With GGA-PBEsol, we obtain for Fe₆MoTi₅ (Immm) a mean atomic volume of 12.5 Å³ per atom.

Calculations on Tm2FeC4 (Ibam) with r²SCAN yield a mean atomic volume of 12.3 Å³ per atom.

With r²SCAN+rVV10, we obtain for CuLaSe₂ (P2₁/c) a mean atomic volume of 23.5 Å³ per atom. When it is measured, the volume is 23.06 Å³/atom (diffraction).

With r²SCAN, we obtain for Ga₃Ca (P6₃/mmc) a mean atomic volume of 20.6 Å³ per atom.

With MACE-MPA-0 (machine-learned potential), we obtain for Pd2Cu2InSn (I4mm) a mean atomic volume of 17.1 Å³ per atom.

Calculations on ZnTaNbO6 (P21212) with r²SCAN yield a mean atomic volume of 11.4 Å³ per atom.

Calculations on ZrTiGe₂Si₂ (F222) with r²SCAN yield a mean atomic volume of 16.2 Å³ per atom.

With r²SCAN, we obtain for TaMoBeB (Amm2) a mean atomic volume of 11.3 Å³ per atom.